Compound, Space group, Case, Theory, Cell volume per atom [Å³/atom], experimental value
LiSrZnAlO4, I-4, -, DFT (r2SCAN), 11.9, -
Ge₂SSe₂Te, "P2₁, No. 4", -, rev-vdW-DF2, 28.1, -
RaAs2O6, P-31m, -, PET-MAD-S 1.6 (machine-learned potential), 14.0, -
MoBe4C3, P63/mmc, -, DFT (r2SCAN), 7.5, -
RbCl2, I4/mmm, +3% biaxial strain in the (110) plane, hybrid DFT (HSE06), 40.9, -
Tl2ScPaSe4, P2/m, -, r²SCAN+rVV10, 27.4, -
Mg2Pd, P-3m1, -, AM05, 17.2, -
yttrium platinum sulfide Y₂PtS, "Cmcm, No. 63", -, DFT (r2SCAN), 22.0, -
ZrSnS4, P-4m2, -2% uniaxial strain along [001], hybrid DFT (HSE06), 23.5, -
AgInTe₂ (silver indium telluride), "I-42m, No. 121", -, DFT (r2SCAN), 35.1, AgInTe2 (I-42d): volume 33.02 Å³/atom (diffraction)
Pb0.756Mg0.244Se, Fm-3m, random alloy, r²SCAN+rVV10, 27.0, -
La2GeAs, Cmcm, -, r²SCAN+rVV10, 28.4, -
TaNiP, Pnma, -, DFT (r2SCAN), 12.7, -
Hf₃P₃S₄Si₉Ta₄Ti, "P4mm, No. 99", -, DFT (r2SCAN), 15.7, -
Sc-Pd-Cu compound Sc₃PdCu₈, "P3m1, No. 156", -, DFT (r2SCAN), 14.1, -
Ba-Pt-Cu compound Ba₂PtCu, "R3m, No. 160", -0.75% biaxial strain parallel to (0001), PET-OMat-S (machine-learned potential), 37.1, -